formula  symmetry  case  method  result  measured
CaGaSn  #194  -  r²SCAN+rVV10  E_form -0.61 eV/atom  -
TlCrS2  R-3m  -  r²SCAN+rVV10  average volume per atom 20.4 Å³/atom  TlCrS2 (R3m): volume 19.80 Å³/atom (diffraction)
MnCr₂N₂  #139  -  r²SCAN  volumetric mass density 6.06 g cm⁻³; energy relative to the most stable decomposition products 17 meV atom⁻¹; cohesive energy of the solid 4.63 eV/atom; density of states at the Fermi level 0.25 per eV per atom  -
CaLaTc₄Si₄  #123  -  a learned potential, quasi-harmonic to first order, on a structure that the potential relaxed and DFT didn't  average linear thermal expansion coefficient at room temperature (machine-learning potential) 6.7 10⁻⁶/K; mean linear thermal expansion coefficient from 300 to 1000 K predicted by a machine-learning potential 7.2 10⁻⁶/K; MLIP-predicted mode-averaged Gruneisen parameter at room temperature 1.25; MLIP-predicted isochoric thermal pressure coefficient at room temperature 2.61 MPa/K; lattice thermal expansion coefficient (1/a)(da/dT) at room temperature with an ML potential 1.6 10⁻⁶/K; MLIP-predicted axial thermal expansion coefficient αb at room temperature 1.6 10⁻⁶/K  -
Ca2OF2  P-3m1  -  r²SCAN  average volume per atom 13.6 Å³/atom  -
Pb₂SeBr₂  #164  -  an optimally tuned hybrid with spin-orbit coupling  calculated E_gap 1.68 eV  -
Sr₂BeSb₂  #72  -  r²SCAN+rVV10  average volume per atom 29.7 Å³/atom  -
L12 TiPd3  Pm-3m  -0.8% uniaxial strain along [001]  r²SCAN  average Fermi velocity 2.696 10⁵ m/s; isotropically averaged Drude plasma energy 2.677 eV; bare in-plane plasma frequency ωp,ab 2.695 eV; ωp ∥ c 2.641 eV; direction-averaged resistivity scaling figure of merit (ρ0λ) 31.62 10⁻¹⁶ Ω m²; (ρλ)_ab 31.92 10⁻¹⁶ Ω m²  -
Li3Sb  Fm-3m  +1.6% biaxial strain in the (001) plane, other dimensions held  r²SCAN  average nearest-neighbour interatomic distance 2.859 Å; shortest Sb–X distance (X in the first shell) 2.859 Å; distance from Sb to its farthest first-shell neighbor 2.859 Å  -
LuSb₂S₄I  #12  -  the learned potential PET-MAD, at its own relaxed structure and not DFT's  volume from machine-learning force field relaxation without DFT refinement 29.46 Å³/atom; E_form (relaxed and evaluated with an ML potential) -0.917 eV/atom; E_hull (ML potential only, no DFT relaxation) 41 meV atom⁻¹  -
Hf₄ZrS₁₀  #12  nanosheet, 1 layer thick  PBE+D3(BJ)  cleavage energy Ecl 0.40 J/m^2  -
BaVO₃F  #62  -  r²SCAN  average volume per atom 14.2 Å³/atom  -